Experimentally, ZrW2O8 (P213) has a volume of 17.44 Å³/atom (diffraction). With r2SCAN+rVV10, we obtain for zirconium tungstate (ZrW₂O₈) (P3̄m1) a volume of 15.1 Å³/atom.
Calculations on CaRhNiSi2 (I-4m2) (-1.2% uniaxial strain along [110]) with SevenNet-l3i5 (machine-learned potential) yield a volume of 16.2 Å³/atom.
Calculations on YbLa2O4I (P4/mmm) (+2% biaxial strain in the (001) plane) with HSE06 hybrid DFT yield a volume of 20.0 Å³/atom.
Calculations on MoNb₂O₈ (Cmm2) (at 7.5 GPa) with PET-OMat-S (machine-learned potential) yield a volume of 13.9 Å³/atom.